DFT results

## cubic V2CrFe in Fm-3m
r²SCAN results
minimum optical phonon frequency ω_min at the Γ point (imaginary modes negative): 259.7 1/cm

## α-FeSi2
rVV10 results
minimum optical phonon frequency ω_min at the Γ point (imaginary modes negative): 224.7 1/cm

## cubic MgTiRhGa in F-43m
PET-OMat-S+D3(BJ) (machine-learned potential) results
minimum optical phonon frequency ω_min at the Γ point (imaginary modes negative): 178.2 1/cm
average lattice thermal conductivity at 300 K: 10.30 W m-1 K-1
directionally averaged lattice thermal conductivity at 300 K without isotope scattering: 10.42 W m-1 K-1

## orthorhombic InGa2AlAs4 in Amm2, -3% uniaxial strain along [100]
HSE results
minimum optical phonon frequency ω_min at the Γ point (imaginary modes negative): 49.33 1/cm

## tetragonal Mo2Ag2Cu in I4mm, +2.4% uniaxial strain along [001], other dimensions held
GGA-PBEsol results
minimum optical phonon frequency ω_min at the Γ point (imaginary modes negative): 73.85 1/cm

## tetragonal ordered W0.5Mo0.5Pt2 in P4/mmm, +1.6% uniaxial strain along [001]
HSE results
minimum optical phonon frequency ω_min at the Γ point (imaginary modes negative): 44.25 1/cm

## tetragonal HfTa3Ga4Sb4 in I4mm
PET-MAD-S 1.6 (machine-learned potential) results
minimum optical phonon frequency ω_min at the Γ point (imaginary modes negative): 81.52 1/cm

## monoclinic C9H3F2NO2S in C2/c
rVV10 results
minimum optical phonon frequency ω_min at the Γ point (imaginary modes negative): 23.24 1/cm

## tetragonal MgCdPb2As4 in I-4
r²SCAN results
minimum optical phonon frequency ω_min at the Γ point (imaginary modes negative): 43.39 1/cm

## orthorhombic Nb4Mo3Pt in Pmmm
r²SCAN results
minimum optical phonon frequency ω_min at the Γ point (imaginary modes negative): 89.45 1/cm

## hexagonal ordered Cd0.5Zn0.5S in P6_3mc
GGA-PBEsol results
minimum optical phonon frequency ω_min at the Γ point (imaginary modes negative): 36.56 1/cm
average lattice thermal conductivity at 300 K: 9.604 W m-1 K-1
basal-plane (⊥ c) lattice thermal conductivity at T = 300 K: 9.937 W m-1 K-1
κ_L along the c axis at 300 K: 8.938 W m-1 K-1
directionally averaged lattice thermal conductivity at 300 K without isotope scattering: 10.10 W m-1 K-1

## Ga6NP4As in P3m1
r²SCAN results
minimum optical phonon frequency ω_min at the Γ point (imaginary modes negative): 48.86 1/cm

## monoclinic Ta4NbW in C2/m, +0.8% biaxial strain in the (010) plane
PET-OMAD-S (machine-learned potential) results
minimum optical phonon frequency ω_min at the Γ point (imaginary modes negative): 94.92 1/cm

## defect chalcopyrite CdIn2Te4 in I-4, at 3 GPa
r²SCAN results
minimum optical phonon frequency ω_min at the Γ point (imaginary modes negative): 44.97 1/cm
average lattice thermal conductivity at 300 K: 2.728 W m-1 K-1
basal-plane (⊥ c) lattice thermal conductivity at T = 300 K: 2.751 W m-1 K-1
κ_L along the c axis at 300 K: 2.683 W m-1 K-1
directionally averaged lattice thermal conductivity at 300 K without isotope scattering: 2.762 W m-1 K-1
experiment: CdIn2Te4 (I-4) at ambient pressure: thermal conductivity 1.2 W/(m K) (300 K)

## rhombohedral Ca2SbI in R-3m
PET-OMAD-S (machine-learned potential) results
minimum optical phonon frequency ω_min at the Γ point (imaginary modes negative): 48.90 1/cm

## tetragonal HfSnS4 in I-4
PET-MAD-S 1.6+D3(BJ) (machine-learned potential) results
minimum optical phonon frequency ω_min at the Γ point (imaginary modes negative): 80.01 1/cm

## tetragonal Cu2HgSnTe4 in I-42m, +1.5% biaxial strain in the (001) plane
GGA-PBEsol results
minimum optical phonon frequency ω_min at the Γ point (imaginary modes negative): 36.40 1/cm

## TiSi2C3 in P3m1
r²SCAN results
minimum optical phonon frequency ω_min at the Γ point (imaginary modes negative): 141.9 1/cm
average lattice thermal conductivity at 300 K: 135.6 W m-1 K-1
basal-plane (⊥ c) lattice thermal conductivity at T = 300 K: 168.3 W m-1 K-1
κ_L along the c axis at 300 K: 70.12 W m-1 K-1
directionally averaged lattice thermal conductivity at 300 K without isotope scattering: 154.7 W m-1 K-1

## NiSi2 in Fm-3m, +6.75% shear strain between [110] and [001]
optB88-vdW results
minimum optical phonon frequency ω_min at the Γ point (imaginary modes negative): 256.9 1/cm

## laitakarite (Bi4Se3), -1.5% uniaxial strain along [1-100]
MACE-MPA-0+D3(BJ) (machine-learned potential) results
minimum optical phonon frequency ω_min at the Γ point (imaginary modes negative): 34.24 1/cm

## BaAgGa3 in I4mm
PET-OMat-S (machine-learned potential) results
minimum optical phonon frequency ω_min at the Γ point (imaginary modes negative): 58.97 1/cm

## zircon-type LuVO4 in I41/amd, +2% uniaxial strain along [110]
GGA-PBEsol results
minimum optical phonon frequency ω_min at the Γ point (imaginary modes negative): 96.14 1/cm
average electronic part of the relative permittivity: 4.482
polarization-averaged long-wavelength refractive index: 2.117

## tetragonal Ta8Pd in I4/mmm, at 3 GPa
GGA-PBEsol results
minimum optical phonon frequency ω_min at the Γ point (imaginary modes negative): 92.35 1/cm

## hexagonal V2CPb in P6_3/mmc, on the lattice of V2CSn
HSE results
minimum optical phonon frequency ω_min at the Γ point (imaginary modes negative): 56.55 1/cm

## rhombohedral Hg7S2Te5 in R3m
MACE-MPA-0 (machine-learned potential) results
minimum optical phonon frequency ω_min at the Γ point (imaginary modes negative): 13.94 1/cm

## t-HfO2, +1.2% biaxial strain in the (100) plane
GGA-PBEsol results
remark: doubtful: two programs disagree under PBEsol
minimum optical phonon frequency ω_min at the Γ point (imaginary modes negative): -48.92 1/cm

## Ag2Si3 in P-3m1
PET-OMAD-S (machine-learned potential) results
minimum optical phonon frequency ω_min at the Γ point (imaginary modes negative): 72.36 1/cm

## monoclinic Sn5GeSi4C2 in Cm, -1% biaxial strain in the (001) plane
r²SCAN results
minimum optical phonon frequency ω_min at the Γ point (imaginary modes negative): 61.97 1/cm

## Fe2BiSbO8 in Immm
HSE results
minimum optical phonon frequency ω_min at the Γ point (imaginary modes negative): 79.48 1/cm

## trigonal SnSeTe in P-3m1
LDA results
minimum optical phonon frequency ω_min at the Γ point (imaginary modes negative): 37.63 1/cm

## rhombohedral IrCo2CuAl4 in R-3m
PET-OMat-S (machine-learned potential) results
minimum optical phonon frequency ω_min at the Γ point (imaginary modes negative): 95.28 1/cm

## MgYCuZn in F-43m, on the lattice of MgScCuZn
HISS results
minimum optical phonon frequency ω_min at the Γ point (imaginary modes negative): 122.4 1/cm